With r2SCAN+U, we obtain for Na<sub>2</sub>CoGeO<sub>4</sub> (Pmn2<sub>1</sub>) (at 600 K) a lattice component of thermal conductivity (κ<sub>l</sub>) of 4.6 W/(m·K), a κ<sub>L</sub> (isotopically pure) of 4.6 W/(m·K), a lattice thermal conductivity at a grain size of 100 nm of 3.7 W/(m·K), a thermal diffusivity of the lattice of 1.6 mm²/s, a constant-volume volumetric heat capacity ρc_v of 2.90 MJ/(m³ K) and a heat-capacity-weighted mean anharmonic linewidth relative to frequency (%) of 4.0.
With r2SCAN+U, we obtain for Na<sub>3</sub>Sr<sub>2</sub>MoO<sub>6</sub> (C2/m) a cell volume per atom of 14.2 Å³ per atom.
Calculations on p-type conduction in γ-tantalum oxide nitride with HSE06 + spin-orbit coupling yield a (PF/τ)_max (300 K) of 19 ×10¹⁰ W/(m K² s), a (PF/τ)_max (600 K) of 25 ×10¹⁰ W/(m K² s) and a (PF/τ)_max (900 K) of 26 ×10¹⁰ W/(m K² s).
Calculations on potassium bismuth disulfide (P-3m1) with DD-RSH-CAM yield a calculated width of the largest electronic gap close to E<sub>F</sub> of 2.113 eV and a calculated HOMO-LUMO gap of 2.113 eV. Experimentally, KBiS2 (R-3m) has a band gap of 1.55 eV (powder, diffuse reflectance).
With r2SCAN+rVV10, from the optical spectrum, we obtain for La4Te3S (Pm-3m) a Drude plasma energy ħω_p of 4.85 eV.
With r2SCAN, we obtain for ZnPtIrO<sub>6</sub> (P-31c) a Curie–Weiss θ of -153 K.
Calculations on hexagonal LaBr3 (P63/m) (at 600 K) with r2SCAN+rVV10 yield a κ<sub>L</sub> ∥ a (within one 100 nm grain) of 0.66 W/(m·K), a κ<sub>L</sub> along b in a single 100 nm grain of 0.66 W/(m·K) and a lattice thermal conductivity along the c axis within a single 100 nm grain of 1.3 W/(m·K).
Calculations on α-tellurium(IV) oxide with diffusion Monte Carlo on cohesion (with LDA's fixed nodes) yield a diffusion Monte Carlo cohesive energy of 3.50 eV per atom. Experiment gives it a cohesive energy of 241.8 kcal/mol.
With r2SCAN, we obtain for Hf<sub>6</sub>N (P-31m) a G-modulus of 78.6 GPa, a modulus of elasticity of 197 GPa, a Poisson coefficient of 0.25, a density of 13.1 g cm⁻³, a bulk modulus of 133 GPa and an elastic anisotropy index Aᵁ of 0.03.
Calculations on SrNi<sub>3</sub>As<sub>2</sub> (C2/m) with r2SCAN yield a single-crystal elastic constant C11 of 136 GPa, a single-crystal elastic constant C12 of 25.8 GPa, a single-crystal elastic constant C13 of 69.6 GPa, a single-crystal elastic constant C22 of 154 GPa, a single-crystal elastic constant C23 of 70.2 GPa and a single-crystal elastic constant C33 of 97.3 GPa.
Calculations on CsPbYO<sub>3</sub> (P2<sub>1</sub>/m) with r2SCAN+rVV10 yield an electron density-of-states effective mass of 2.3 mₑ, a conduction band effective density of states N<sub>c</sub> at 300 K of 8.8e+19 cm^-3, a ΔE to next CB of 0.61 eV, a hole effective mass of 1.9 mₑ, a hole DOS mass m<sub>dh</sub> of 2.2 mₑ and a VB effective density of states at 300 K of 8.1e+19 cm^-3.
With HSE06, we obtain for F on N's site in amorphous Si4O5N2 (remark: this method missed its lab check in oxides; a learned potential made the glass; HSE06 spreads holes too much in silica; only 2 of 6 sites gave a value) a σ of the vertical level E − E<sub>V</sub> over sites, q = +1 → +2 of 0.64 eV and a σ of the vertical level E − E<sub>V</sub> over sites, q = +1 → 0 of 0.38 eV.
With r2SCAN+rVV10, we obtain for P63/mmc Ti2GaN(0001) on R-3m Bi2Te3(0001) a shortest distance across the interface of 2.67 Å.
With SevenNet-0 (machine-learned potential), we obtain for MgPd<sub>2</sub>Zn (P4/mmm) (remark: doubtful: it relaxed to a cell whose proportions differ from the given one's by over 8%) a lowest ω<sub>opt</sub>(Γ) (< 0 if imaginary) of 90.65 cm⁻¹.
Calculations on ScMg<sub>6</sub>Zn<sub>6</sub> (Immm) with r2SCAN yield a bulk modulus of 63 GPa.
With r2SCAN, we obtain for zinc nitride fluoride (Pna2<sub>1</sub>) (remark: signs depend on the cell's orientation) an ionic Pockels tensor component r<sub>51</sub>^ion of -0.99 pm/V, an ionic Pockels tensor component r<sub>13</sub>^ion of 1.52 pm/V, an ionic Pockels tensor component r<sub>23</sub>^ion of 0.78 pm/V, an ionic Pockels tensor component r<sub>42</sub>^ion of -0.63 pm/V and an ionic Pockels tensor component r<sub>33</sub>^ion of -0.46 pm/V.
Calculations on Sb<sub>2</sub>AsS<sub>2</sub> (C2/m) with HSE06 + spin-orbit coupling yield an intrinsic S(300 K) along the σ<sub>max</sub> axis of -584 uV/K, an intrinsic S(600 K) along the σ<sub>max</sub> axis of -360 uV/K, an intrinsic S(900 K) along the σ<sub>max</sub> axis of -288 uV/K, a S (undoped, second-best conducting axis, 300 K) of 766 uV/K, a S (undoped, second-best conducting axis, 600 K) of 464 uV/K and a S (undoped, second-best conducting axis, 900 K) of 326 uV/K.
With HISS, we obtain for the (010) surface of Y<sub>4</sub>ZnGa<sub>3</sub> (Imm2) (10.7 Å film) (remark: doubtful: it includes the strain energy of another functional's geometry) a specific surface energy of 1.41 J m-2.
Calculations on W substituting for Sb in Sr<sub>2</sub>SmSbO<sub>6</sub> (P2<sub>1</sub>/c) with r2SCAN with HSE06 band edges (remark: further charges may be stable; 4f levels left out) yield a (0/-1) defect level above the top of the valence band of 4.72 eV.
Calculations on MgNbZn<sub>2</sub> (Fm-3m) with BEEF-vdW yield a cell volume per atom of 16.8 Å³ per atom.
With r2SCAN, we obtain for La<sub>4</sub>Ir<sub>4</sub>Ge<sub>3</sub> (C2/c) a cell volume per atom of 21.7 Å³ per atom.
Calculations on Li substituting for Mg in zincblende magnesium selenide (in the growth that favours it most) with r2SCAN+rVV10 with HSE06 band edges (remark: further charges may be stable) yield a defect formation energy at mid-gap of 0.39 eV.
Calculations on vanadium mononitride (I4<sub>1</sub>md) with r2SCAN shifted to the HSE06 gap yield a RI (long-wavelength limit) of 5.44, an electronic contribution to the dielectric constant of 29.6, a 589 nm refractive index of 3.97, a long-wavelength Δn of 0.744, a birefringence value (Δn) at λ = 589 nm of 1.166 and an optical absorption edge at 1 μm⁻¹ (direct transitions only) of 0.61 eV.
Calculations on Co<sub>2</sub>Rh (Pnma) with r2SCAN yield a cell volume per atom of 12.1 Å³ per atom.